| compound | symmetry | case | functional | remark | result | lab value |
|---|---|---|---|---|---|---|
| ordered In0.5Ga0.5F2 | C2/c | - | DFT (r2SCAN) | - | In 5s orbital occupancy per atom 1.8; In 5s-band center vs. VBM (occupied states) -1.73 eV; In 5p orbital occupancy per atom 0.5; In 5p-band center vs. VBM (occupied states) -3.96 eV; Ga 4s orbital occupancy per atom 0.4; Ga 4s-band center vs. VBM (occupied states) -8.35 eV | - |
| Ca2K2Si2O7 | P-31m | - | hybrid DFT (HSE06) | - | theoretical minimum vertical gap between the valence and conduction bands 6.81 eV; bandgap calculated with spin–orbit coupling (SOC) 6.61 eV | - |
| ordered Ca2NBr0.5I0.5 | R-3m | - | PET-MAD-S 1.6 (machine-learned potential) | - | wavenumber of the lowest-lying optical phonon at the Brillouin zone centre (negative if imaginary) 57.47 cm⁻¹ | - |
| Ru2Si | I4/mmm | in the Pt2Si lattice | hybrid DFT (HSE06) | - | density of states within about 0.2 eV of the Fermi energy 0.903 states/eV per atom; average Fermi velocity 5.583 10⁵ m/s | - |
| ZnK2Te2 | Ibam | - | DFT (r2SCAN) | - | wavenumber of the lowest-lying optical phonon at the Brillouin zone centre (negative if imaginary) 49.25 cm⁻¹ | - |
| amorphous In57Zn22Sn13Ga8 oxide | - | - | r²SCAN+rVV10 | a learned potential made the glass; this method failed its lab check; its conductivities tend to be low | Allen-Feldman thermal conductivity at 600 K 0.880 W m-1 K-1 | - |
| La2H4S | R-3m | - | DFT (r2SCAN) | - | specific heat at constant volume at 298 K 0.322 J/(g K) | - |
| ordered In0.8Ga0.2N | I-4 | under biaxial strain of -1.2% in the (001) plane | rev-vdW-DF2 | - | theoretical E_gap 0.00 eV | In0.8Ga0.2N (alloy, P63mc): band gap 0.98 eV (film, 10 K, photoluminescence) |
| MoSr3O6 | P2_1/c | (010) facet, outermost layer O, subsurface O and SrO | DFT (r2SCAN) | - | specific surface energy 0.86 J/m^2 | - |
| RhMoTiTa | P4mm | - | HSEsol | - | density of states within about 0.2 eV of the Fermi energy 0.299 states/eV per atom; average Fermi velocity 3.266 10⁵ m/s | - |
| Co4GeP3 | P2_1/m | (100) facet | DFT (r2SCAN) | on (100), next to Co | r2SCAN E_act for H2_ads dissociation 0.05 eV; energy of the H2 dissociation transition state with the r2SCAN functional -0.38 eV | - |
| Sc2LaNa3Se6 | C2/m | - | r²SCAN+rVV10 shifted to the HSE06 gap | - | theoretical absorption onset relative to the band gap 0.69 eV; energy at which direct absorption first reaches 10 per micrometre 3.27 eV; direct absorption coefficient at 589 nm 0.00 per μm; ideal solar cell efficiency η (thickness L = 0.5 μm, direct absorption) 2.9 % | - |
| RhB | P6_3/mmc | - | DFT (r2SCAN) | - | unscreened plasma energy of the conduction electrons 4.82 eV; minimum unscreened plasma energy over polarizations 4.57 eV; lowest volume plasmon energy E_p 22.55 eV; interband threshold energy E_ib 0.76 eV; solar absorptance of an opaque sample 52 %; light transmittance τ_v of a 10 nm layer 33 % | - |
| Mg3SeS2 | Immm | electrons | r²SCAN + SOC | - | Seebeck coefficient α for a doping density of 1e+18/cm³ at 600 K -542 uV/K; Seebeck coefficient α for a doping density of 1e+19/cm³ at 600 K -346 uV/K; Seebeck coefficient α for a doping density of 1e+20/cm³ at 600 K -162 uV/K; Seebeck coefficient α for a doping density of 1e+21/cm³ at 600 K -47 uV/K | - |
| SnPbAgNaCl6 | R3 | - | hybrid DFT (HSE06) | - | theoretical E_gap 4.06 eV | - |
| Pd2YB | P6_222 | - | DFT (r2SCAN) | - | Fermi-level density of states 0.21 per eV per atom | - |
| CaSr2Te3 | Immm | at T = 600 K | r²SCAN+rVV10 | - | a-axis phonon thermal conductivity κ_ph 3.2 W m-1 K-1; phonon thermal conductivity along b 3.6 W m-1 K-1; lattice part of the thermal conductivity along c 3.0 W m-1 K-1 | - |
| Y2CF2 | P-3m1 | free holes | HSE06 + SOC | - | Seebeck coefficient α for a doping density of 1e+18/cm³ at 600 K 811 uV/K; Seebeck coefficient α for a doping density of 1e+19/cm³ at 600 K 613 uV/K; Seebeck coefficient α for a doping density of 1e+20/cm³ at 600 K 415 uV/K; Seebeck coefficient α for a doping density of 1e+21/cm³ at 600 K 224 uV/K | - |
| Cu3Ni | P-6m2 | - | DFT (r2SCAN) | - | antiferromagnetic ordering temperature 59 K; T_MFA 116 K; Θ_CW 114 K; magnon bandwidth 354 meV | - |
| C15H17ClN2 | P-1 | - | r²SCAN+rVV10 | - | C 2p orbital occupancy per atom 2.8; C 2p-band center vs. VBM (occupied states) -5.54 eV; H 1s orbital occupancy per atom 0.7; H 1s-band center vs. VBM (occupied states) -5.86 eV; N 2p orbital occupancy per atom 3.4; N 2p-band center vs. VBM (occupied states) -4.57 eV | - |
| BeIBr | Ima2 | - | r²SCAN+rVV10 shifted to the HSE06 gap | - | refractive index for 589 nm light polarised parallel to the a-axis 1.94; n (E ∥ b, λ = 589 nm) 1.90; refractive index along the c axis at 589 nm 1.89 | - |
| ordered Ba0.75Sr0.25MoO4 | P1 | mobile electrons | r²SCAN + SOC | - | Seebeck coefficient α for a doping density of 1e+18/cm³ at 600 K -739 uV/K; Seebeck coefficient α for a doping density of 1e+19/cm³ at 600 K -541 uV/K; Seebeck coefficient α for a doping density of 1e+20/cm³ at 600 K -343 uV/K; Seebeck coefficient α for a doping density of 1e+21/cm³ at 600 K -155 uV/K | - |
| OsFe2Br8 | C2/m | - | hybrid DFT (HSE06) | - | theoretical E_gap 1.24 eV | - |
| CoAlSi | F-43m | Ir substituting for Co, 1 in 8 | HSE12 | - | density of states within about 0.4 eV of the Fermi energy 0.424 states/eV per atom | - |
| Al4GaZn7 | P-3m1 | - | DFT (r2SCAN) | - | unscreened plasma energy of the conduction electrons 9.70 eV; minimum unscreened plasma energy over polarizations 9.29 eV; lowest volume plasmon energy E_p 13.93 eV; LSPR quality factor −ε′/ε″ (λ = 633 nm) 1.2; solar absorptance of an opaque sample 13 %; light transmittance τ_v of a 10 nm layer 10 % | - |
| IrCuRbCl6 | C2 | - | r²SCAN+rVV10 | - | Cl 3p orbital occupancy per atom 5.4; Cl 3p-band center vs. VBM (occupied states) -3.27 eV | - |
| Ga2AsBi | I-42d | - | PET-MAD-S 1.6 (machine-learned potential) | - | Hill shear modulus 32.23 GPa; polycrystalline Young's modulus (Hill) 79.75 GPa; elastic constant C11 80.47 GPa; elastic constant C12 34.97 GPa; elastic constant C13 36.31 GPa; elastic constant C33 79.22 GPa | - |
| CH2ClHgN5 | P2_1/c | - | r²SCAN+rVV10 | - | E above hull 268 meV per atom; atomization energy per atom 3.88 eV per atom; mass density 4.44 g/cm3; formation energy E_f calculated with spin–orbit coupling (SOC) -0.038 eV per atom | - |
| hexagonal Zr5Si3(10-10) on top of zinc-blende BN(110) | - | - | r²SCAN+rVV10 | this method failed a lab check: work of separation | separation work 2.63 J/m^2 | - |
| NiZr2P | P2_1/m | - | DFT (r2SCAN) | - | average self-force constant of Zr 154 N/m; average self-force constant of Ni 126 N/m; average self-force constant of P 169 N/m | - |
| LaLu3S4F4 | Imm2 | - | DFT (PBEsol) | - | V/N 16.5 Å^3/atom | - |
| Cu3Sb | Pm-3m | - | DFT (r2SCAN) | - | theoretical E_gap 0.00 eV | - |